Calculated properties

compound & symmetry & system & functional & remark & result & expt. \\
\hline
Pd3In2As & Cmcm & - & r2SCAN & - & D(E$_F$) 0.48 per eV per atom & - \\
zinc-blende InP & F-43m & -1% biaxial strain in the (110) plane & r2SCAN & - & average volume per atom 25.4 Å³ per atom & unstrained InP (F-43m): volume 25.41 Å³/atom (diffraction) \\
Cd3BeTe4 & P-43m & (100) surface, ending in half a plane of Cd over 2 Te & r2SCAN+rVV10 & - & mean tensile surface stress (τ$_{11}$ + τ$_{22}$)/2 0.1 N/m & - \\
Hf$_2$VS$_2$Se$_4$ & P3m1, No. 156 & - & rev-vdW-DF2 & - & formation energy -1.20 eV atom⁻¹ & - \\
LuOI (lutetium oxyiodide) & P4/nmm, No. 129 & absolute temperature 300 K & r2SCAN+rVV10 & - & lattice heat conductivity 4.8 W/m-K; lattice thermal conductivity κ$_l$ in the absence of isotopic disorder 4.8 W/m-K; phonon thermal conductivity for a grain size of 100 nm 3.7 W/m-K; lattice heat diffusivity 3.0 mm²/s; heat capacity at constant volume (C$_v$) 1.61 MJ/(m³ K); heat-capacity-weighted anharmonic phonon linewidth as a percentage of frequency 2.2 & - \\
ordered Mg$_{0.5}$Cd$_{0.5}$ & Pmma, No. 51 & (100) surface & r2SCAN & - & WF 4.01 eV & - \\
LaGa2Al4 & Cmmm & - & r2SCAN & - & d$_{NN}$(Ga–Ga) 2.52 Å; shortest Ga–Al distance 2.62 Å; shortest La–Ga distance 3.24 Å & - \\
lithium manganese iron oxide (Li$_5$Mn$_3$Fe$_2$O$_{10}$) & P$\bar{1}$, No. 2 & - & r2SCAN+U & - & formation energy -2.05 eV atom⁻¹ & - \\
monoclinic indium vanadate & C2/m, No. 12 & holes & r2SCAN + SOC & - & S (600 K, doping 1e+18 cm⁻³) 760 μV/K; S (600 K, doping 1e+19 cm⁻³) 561 μV/K; S (600 K, doping 1e+20 cm⁻³) 364 μV/K; S (600 K, doping 1e+21 cm⁻³) 178 μV/K & - \\
BaCa$_2$Si$_3$O$_9$ & P$\bar{1}$, No. 2 & (001) surface, outermost layer O, subsurface 2 O, from the bulk band edges & r2SCAN & - & valence band maximum below the vacuum level 5.86 eV & - \\
Ca-Ir-Zn compound Ca$_2$IrZn$_3$ & R$\bar{3}$m, No. 166 & - & r2SCAN & - & imaginary dielectric function ε$_2$ (interband only) at 0.5 eV 67; imaginary dielectric function ε$_2$ (interband only) at 0.75 eV 41; imaginary dielectric function ε$_2$ (interband only) at 1 eV 28; imaginary dielectric function ε$_2$ (interband only) at 1.25 eV 21; imaginary dielectric function ε$_2$ (interband only) at 1.5 eV 23; imaginary dielectric function ε$_2$ (interband only) at 2 eV 15 & - \\
Tl2NpTe3 & C2/m & - & r2SCAN+rVV10 & - & effective hole mass m$_h$ parallel to [10$\bar{1}$] 0.18 m₀; hole effective mass m$_h$* at 2° to the [101] axis 1.5 m₀; effective hole mass parallel to b 6.2 m₀ & - \\
Ba2CrO4 & P21/c & - & r2SCAN+U shifted to the HSE06 gap & - & energy at which direct absorption first reaches 1 per micrometre 3.64 eV; computed absorption onset energy minus bandgap 0.21 eV; energy at which direct absorption first reaches 10 per micrometre 3.79 eV; α$_{dir}$(589 nm) 0.00 per μm; ideal solar cell efficiency for a 0.5 μm thick absorber with direct absorption only 0.8 % & - \\
Ba6Pt2Zn & P-31m & - & r2SCAN & - & computed E$_{gap}$ with SO coupling 0.00 eV & - \\
Pt-Cd-Ag compound PtCdAg$_3$ & Cm, No. 8 & - & r2SCAN & - & formation energy -0.11 eV atom⁻¹ & - \\
strontium palladium fluoride (SrPdF$_4$) & I4/mcm, No. 140 & - & r2SCAN & - & splitting of the top two valence bands 0.00 eV & - \\
Fe2Rh3Pt2 & Cmmm & - & r2SCAN & - & magnetic moment 0.00 μB/atom & - \\
C$_{14}$H$_{16}$N$_2$O$_3$S & Pc, No. 7 & - & r2SCAN+rVV10 shifted to the HSE06 gap & - & computed absorption onset energy minus bandgap 0.02 eV; energy at which direct absorption first reaches 10 per micrometre 3.22 eV; α$_{dir}$(589 nm) 0.00 per μm & - \\
La$_4$B$_2$CI$_5$ & C2/m, No. 12 & - & r2SCAN+rVV10 & metallic, and in good metals electrons carry most of the heat & bulk-to-shear modulus ratio 1.92; longitudinal elastic wave velocity (v$_l$) 3.00 km/s; shear sound velocity 1.67 km/s; average elastic wave velocity v$_m$ 1.86 km/s; characteristic Debye temperature Θ 174 K; minimum lattice contribution to the thermal conductivity 0.35 W/m-K & - \\
C15H8ClNO2 & P-1 & - & r2SCAN + SOC & - & r2SCAN+SOC band gap 2.63 eV & - \\
VSe3 & P21/m & at 300 K & r2SCAN+rVV10 & - & median speed of heat-carrying phonons along the lowest-κ direction 1.1 km/s; median lifetime of the phonons responsible for heat conduction along the hardest heat-flow direction 41 ps & - \\
MgIr2Ga & Fm-3m & - & r2SCAN & - & occupation n_5d per Ir atom 8.3; occupied Ir 5d band center relative to the Fermi level -2.49 eV; occupation n_4s per Ga atom 1.2; occupied Ga 4s band center relative to the Fermi level -7.60 eV; occupation n_4p per Ga atom 2.5; occupied Ga 4p band center relative to the Fermi level -4.14 eV & - \\
BaCu$_2$SnSeS$_3$ & P1, No. 1 & - & r2SCAN+rVV10 and r2SCAN & - & effective longitudinal optical phonon frequency 23 meV & - \\
yttrium ruthenium oxide (Y$_2$RuO$_6$) & C2/c, No. 15 & - & r2SCAN & - & density ρ 5.46 g/cc; E$_{hull}$ (compound itself excluded from the hull) 21 meV per atom; E$_{coh}$ 6.12 eV atom⁻¹ & - \\